Simulation summary

When NiBi2 in C2/m, monoclinic is calculated with PBEsol with spin–orbit coupling, the TCR at room temperature is 0.34 % per K, the resistivity ρ at T = 77 K is 10 μΩ-cm, the lowest 8 nm nanowire resistivity among the three axes at room temperature is 45 μΩ-cm, the current-weighted average electron MFP ⟨ℓ⟩ at room temperature is 4.4 nm, the Drude lifetime τD at room temperature is 8.4 fs and the electronic thermal conductivity from the Wiedemann–Franz law at room temperature is 16 W/m·K.

We ran r2SCAN meta-GGA on Mg3Sc2Ru in P4/mmm, tetragonal and found that its frequency of the lowest Γ-point optical mode (negative values denote imaginary frequencies) is 99.39 1/cm.

We ran r²SCAN with HSE06 band edges on the point defect V_Sc in SrSc2F8 in C2/m, monoclinic (remark: further charges may be stable) and found that its (+1/+2) double donor level above the valence band is 1.11 eV, its (+1/+2) double donor level below the conduction band is 6.99 eV, its (−3/−2) triple acceptor level above the valence band is 3.39 eV and its (−3/−2) triple acceptor level below the conduction band is 4.72 eV.

We ran DFT (PBEsol) on LiNa2BiCl6 in R3, rhombohedral and found that its frequency of the lowest Γ-point optical mode (negative values denote imaginary frequencies) is 71.81 1/cm, its average high-frequency dielectric constant is 3.330, its long-wavelength refractive index n∞ averaged over polarisation directions is 1.825 and its birefringence Δn (ne − no) is 0.006.

We ran r2SCAN meta-GGA on PbLaCuS3 in Pnma and found that its modulus of rigidity is 32 GPa and its Young's modulus is 83 GPa.

We ran r²SCAN+rVV10 on SnSe in P3m1 and found that its volume is 30.5 Å^3/atom. When SnSe (Fm-3m) is measured, the volume is 27.27 Å³/atom (diffraction).

When Ti2FeAu in P4/mmm, tetragonal is calculated with r2SCAN meta-GGA, the zz component of the Ti electric-field-gradient tensor in its principal axis system is 0.48 ×10²¹ V/m², the titanium electric field gradient (EFG) asymmetry parameter is 0.00, the magnitude of the Ti quadrupole coupling constant is 2.87 MHz, the highest pure quadrupole resonance frequency of titanium is 0.614 MHz, the zz component of the Fe electric-field-gradient tensor in its principal axis system is 1.89 ×10²¹ V/m² and the iron electric field gradient (EFG) asymmetry parameter is 0.00.

When Y6RhTe5 in C2/m, monoclinic is calculated with r²SCAN+rVV10, the rhodium site moment is -0.07 μ_B.